First-principles data

Crystal  Symmetry  System  Method  Cell volume per atom [Å³ per atom]  experiment
LuScN2  P4/mmm  -  hybrid DFT (HSE06)  12.4  -
KScO2  R-3m, #166  -  DFT (r2SCAN)  13.6  -
MgCd2Se3  I-4m2, #119  -  DFT (PBEsol)  27.5  -
CsTl2LuF6  Pc, #7  -  DFT (PBE)  22.4  -
BeCdSSe  P3m1, #156  -2.25% biaxial strain in the (0001) plane  MACE-MPA-0 (machine-learned potential)  20.8  -
B1 ScSb  -  +0.5% biaxial strain in the (110) plane  DFT (PBEsol)  24.6  unstrained ScSb (Fm-3m): volume = 25.05 Å³/atom (diffraction)
CaHgO2  R-3m  -  r²SCANh  17.2  -
PbF2  Fm-3m, #225  -  PET-OMAD-S (machine-learned potential)  17.1  volume = 17.46 Å³/atom (diffraction)